r²SCAN, quasi-harmonic to first order, at constant pressure, with the electrons' part, if any run on rock-salt TaC in Fm-3m finished: heat capacity at constant pressure at room temperature (r2SCAN) = 38.0 J/(mol K); vs experiment: heat capacity 36.72 J/(mol K) (298 K, quoted from the NIST Chemistry WebBook)
r²SCAN, quasi-harmonic to first order, at constant pressure, with the electrons' part, if any run on NbO₄Tb in C2/c, no. 15 finished: heat capacity at constant pressure at room temperature (r2SCAN) = 115.8 J/(mol K)
r²SCAN, quasi-harmonic to first order, at constant pressure, with the electrons' part, if any run on GaO₄ScZn in R3m, no. 160 finished: heat capacity at constant pressure at room temperature (r2SCAN) = 135.1 J/(mol K)
r²SCAN, quasi-harmonic to first order, at constant pressure, with the electrons' part, if any run on SrY2O4 in Pnma finished: heat capacity at constant pressure at room temperature (r2SCAN) = 148.4 J/(mol K)